DFT results

When Ge$_4$LuMn$_2$Ru$_2$Sc (C222) is calculated with MACE-MPA-0 (machine-learned potential), the mean atomic volume is 16.8 Å³ per atom.
We ran r2SCAN+U on Mo$_3$O$_5$ (molybdenum oxide) (C2/c) and found that its mean atomic volume is 11.8 Å³ per atom.
When Mn$_2$TiF$_8$ (manganese titanium fluoride) (C2/m) is calculated with r2SCAN+U, the mean atomic volume is 12.1 Å³ per atom.
We ran GGA-PBEsol on Pb$_2$Se$_3$TeZn$_2$ (P3m1) and found that its mean atomic volume is 30.0 Å³ per atom.
We ran r²SCAN on SrCuScSe$_3$ (strontium copper scandium selenide) (Pnma) and found that its mean atomic volume is 23.3 Å³ per atom.
We ran r2SCAN+rVV10 on RbGdTeS (R3m) and found that its mean atomic volume is 32.1 Å³ per atom.
When Si2Te (Cmcm) (at 2 GPa) is calculated with r2SCAN+rVV10, the mean atomic volume is 24.7 Å³ per atom.
When spinel MgO$_4$Ti$_2$ is calculated with GFN1-xTB (tight binding), the mean atomic volume is 9.2 Å³ per atom.
We ran r²SCAN on intermetallic Ni$_2$Pd$_3$Cu (C2/m) and found that its mean atomic volume is 13.1 Å³ per atom.
We ran PET-MAD-S 1.6 (machine-learned potential) on Zr6Ti4AgAu (I4/mmm) and found that its mean atomic volume is 20.3 Å³ per atom.
When CdPb$_4$S$_2$Se$_3$ (R3m) is calculated with GGA-PBEsol, the mean atomic volume is 26.0 Å³ per atom.
When zinc-blende magnesium selenide (F-43m) is calculated with GGA-PBEsol, the mean atomic volume is 26.2 Å³ per atom.
When AlAs$_2$GaO$_8$ (P-1) is calculated with r²SCAN, the mean atomic volume is 9.1 Å³ per atom.
When AlAs$_4$BGaIn (Pm) (3 GPa) is calculated with r²SCAN, the mean atomic volume is 20.8 Å³ per atom.
When Ni$_5$B$_3$ (nickel boride) (I4/mcm) is calculated with r²SCAN, the mean atomic volume is 8.4 Å³ per atom.
We ran r²SCAN on TaVB$_2$ (tantalum vanadium boride) (Amm2) and found that its mean atomic volume is 10.2 Å³ per atom.
We ran r²SCAN on Rb$_3$KAl$_4$F$_{16}$ (rubidium potassium aluminum fluoride) (P-4) and found that its mean atomic volume is 16.6 Å³ per atom.
We ran PET-OMat-S (machine-learned potential) on ScCuAl$_4$Ge$_2$ (scandium copper aluminum germanide) (R-3m) and found that its mean atomic volume is 18.2 Å³ per atom.
When K$_4$Nb$_2$S$_{11}$ (potassium niobium sulfide) (Pca2$_1$) is calculated with GGA-PBE, the mean atomic volume is 27.8 Å³ per atom. In the lab, it shows a volume of 25.87 Å³/atom (293 K, diffraction).
When Ga$_2$Se$_2$Te (I4$_1$md) is calculated with HSE, the mean atomic volume is 29.4 Å³ per atom. As measured, it has a volume of 28.26 Å³/atom (diffraction).
We ran r²SCAN on Sr$_6$AgSi$_2$ (strontium silver silicide) (Immm) and found that its mean atomic volume is 36.1 Å³ per atom.
When AuInTe2 (P1) is calculated with GGA-PBEsol, the mean atomic volume is 29.7 Å³ per atom.
We ran PET-OMat-S (machine-learned potential) on Al$_2$AsGa$_2$N$_3$ (P3m1) and found that its mean atomic volume is 13.7 Å³ per atom.
We ran PET-MAD-S 1.6 (machine-learned potential) on Ba$_2$O$_6$SZn (R-3m) and found that its mean atomic volume is 12.4 Å³ per atom.
We ran GGA-PBEsol on TaOsRh2 (C2/m) and found that its mean atomic volume is 14.4 Å³ per atom.
When intermetallic Nb$_5$W (Cmmm) is calculated with r²SCAN, the mean atomic volume is 17.6 Å³ per atom.
When MoZr$_2$TiN$_4$ (molybdenum zirconium titanium nitride) (Cmmm) is calculated with MACE-MPA-0 (machine-learned potential), the mean atomic volume is 11.2 Å³ per atom.
When Ba$_2$CsN$_{15}$ (Pnma) is calculated with r²SCAN, the mean atomic volume is 17.5 Å³ per atom. In the lab, it shows a volume of 17.44 Å³/atom (diffraction).
When Tl$_3$CeBr$_6$ (thallium cerium bromide) (P2$_1$/c) is calculated with r2SCAN+U, the mean atomic volume is 37.6 Å³ per atom.
We ran r²SCAN on half-Heusler PtSbSc and found that its mean atomic volume is 21.4 Å³ per atom.
We ran HSE on Rb$_4$RhO$_4$ (rubidium rhodium oxide) (C2/m) and found that its mean atomic volume is 21.6 Å³ per atom.
We ran r2SCAN+rVV10 on intermetallic ZrZnBi$_2$ (C2/m) and found that its mean atomic volume is 24.1 Å³ per atom.